Computed values

We ran revPBE+D3(BJ) on NaAu2 (space group Fd-3m) and found that its lowest zone-center optical phonon frequency (negative if imaginary) is 50.66 cm-1.

We ran r2SCAN on La2Ru2Al intermetallic (space group P4/mbm, no. 127) and found that its ρ_calc is 7.75 g cm⁻³, its formation energy with respect to competing phases is 174 meV atom⁻¹, its cohesive energy E_c is 5.11 eV per atom and its density of states at the Fermi level is 0.50 per eV per atom.

We ran Boltzmann equation in PBEsol on cesium scandium oxide (CsScO2) (space group Pna21, no. 33) (temperature: 300) and found that its isotropic average of κ_ph at T = 300 K from the Peierls-Boltzmann equation at the PBEsol level is 1.17 W/(m·K), its lattice thermal conductivity along the least conductive direction at 300 K (BTE, PBEsol) is 1.09 W/(m·K), its ratio of highest to lowest directional lattice thermal conductivity at 300 K from the Boltzmann transport equation with PBEsol is 1.16, its mean relative phonon linewidth at 300 K (BTE, PBEsol) is 7.5 % and its coherence fraction κ_C/κ_L at 300 K (PBEsol, BTE) is 41 %.

We ran r2SCAN on hafnium vanadium nitride (HfV2N3) (space group P2/c, no. 13) and found that its formation energy is -1.46 eV per atom.

We ran PBE+D3(BJ) on a freestanding sheet of BiSbTe2Se (space group R3m, no. 160) (2-layer slab) and found that its cleavage energy is 0.49 J/m².

We ran HSE06 on rhombohedral perovskite mercury titanate (space group R3c, no. 161) and found that its calculated smallest valence-to-conduction band separation at the same k-point is 2.79 eV.

We ran r²SCAN+rVV10 on yttrium scandium chloride (YScCl6) (space group R3, no. 146) and found that its ρ_calc is 2.60 g cm⁻³, its formation energy with respect to competing phases is 12 meV atom⁻¹ and its cohesive energy E_c is 4.64 eV per atom.

When W2Mo3 intermetallic (space group C2/m, no. 12) is calculated with PBEsol, the lattice parameter along the a axis is 9.937 Å, the lattice parameter b is 3.138 Å, the unit-cell parameter c is 7.027 Å, the ρ_calc is 14.05 g cm⁻³, the average nearest-neighbour interatomic distance is 2.718 Å and the β (conventional cell) is 135.0 °.

We ran r2SCAN on NiAs-type vanadium phosphide and found that its spectrally averaged (700–1350 nm) volume-normalised absorption of a small nanosphere in water is 4.4 μm² per μm³ and its spectrally averaged (400–700 nm) volume-normalised absorption of a small nanosphere in water is 14.2 μm² per μm³.

When La2S3 (space group Pnma) is calculated with LDA, the lattice parameter along the a axis is 7.426 Å, the lattice parameter b is 4.092 Å, the unit-cell parameter c is 15.51 Å, the ρ_calc is 5.271 g cm⁻³, the average nearest-neighbour interatomic distance is 2.844 Å and the minimum distance between any two atoms is 2.830 Å. When it is measured, a = 7.66, b = 4.22, c = 15.95 Å (diffraction, on the paper's own axes) and the density is 5 g/cm³ (orthorhombic).

When NaAlTe2 (space group I-42d) is calculated with r2SCAN, the pressure derivative of the average refractive index (dn/dP) is 29.73 10⁻³ per GPa, the maximum stress-optic coefficient is 97.38 per TPa and the max. AOFM for longitudinal acoustic waves is 51.5 10⁻¹⁵ s³/kg.

We ran r2SCAN on Y2Pt2Tl intermetallic (space group P4/mbm, no. 127) and found that its total magnetic moment per atom is 0.00 μB/atom.

We ran PBEsol on Cr (chromium metal) (space group Im-3m, no. 229) (at p = 4 GPa) and found that its lattice parameter along the a axis is 2.799 Å, its ρ_calc is 7.872 g cm⁻³, its average nearest-neighbour interatomic distance is 2.424 Å, its smallest first-neighbour distance of chromium is 2.424 Å, its longest center-to-vertex distance in the Cr coordination polyhedron is 2.424 Å and its change in cell volume is -1.365 %. When Cr (Im-3m) at ambient pressure is measured, the density is 7.19 g/cm³ (wrought metal). When Cr (bcc, Im-3m) at ambient pressure is measured, a = 2.884 Å (298 K).

We ran a learned potential, Reuss's bound at 300 K, on a structure that the potential relaxed and DFT didn't on Ti5Si3C (space group P63/mcm, no. 193) and found that its K_R (300 K, MLIP) is 154.6 GPa.

When rubidium chromium fluoride (RbCrF3) (space group P3121, no. 152) is calculated with r²SCAN+U, the formation energy is -2.87 eV per atom.

We ran r2SCAN on sodium iron sulfide (Na7Fe2S6) (space group C2/m, no. 12) and found that its volume is 21.7 Å³ per atom.

We ran PBE on yttrium iridium boride (YIrB) (space group P42/mmc, no. 131) and found that its ρ_calc is 9.21 g cm⁻³, its formation energy with respect to competing phases is 322 meV atom⁻¹, its cohesive energy E_c is 6.34 eV per atom and its density of states at the Fermi level is 0.65 per eV per atom.

We ran r2SCAN on magnesium manganese zinc germanide (MgMn2ZnGe2) (space group P4mm, no. 99) and found that its total magnetic moment per atom is 0.00 μB/atom.

When SrCaNCl (space group R-3m) is calculated with r²SCAN+rVV10, the volume is 20.6 Å³ per atom.

We ran PBE on Mg2HfGeO6 (space group R3) and found that its static relative permittivity is 14.4.

We ran PBEsol on ScAuGe (space group P63mc) (-0.5% biaxial strain in the (0001) plane) and found that its volume is 18.1 Å³ per atom. Experiment gives unstrained ScAuGe (P63mc) a volume of 18.34 Å³/atom (diffraction).

We ran r2SCAN on W3SiP2 (space group Amm2, no. 38) and found that its formation energy is -0.31 eV per atom.

When Si8B2As4O25 (space group R3) is calculated with r²SCAN+rVV10, the ρ_calc is 2.79 g cm⁻³, the formation energy with respect to competing phases is 53 meV atom⁻¹ and the cohesive energy E_c is 5.94 eV per atom.

We ran r2SCAN on palladium platinum hydride (Pd2PtH2) (space group I4/mmm, no. 139) and found that its ρ_calc is 13.21 g cm⁻³, its cohesive energy E_c is 3.74 eV per atom and its density of states at the Fermi level is 0.292 per eV per atom.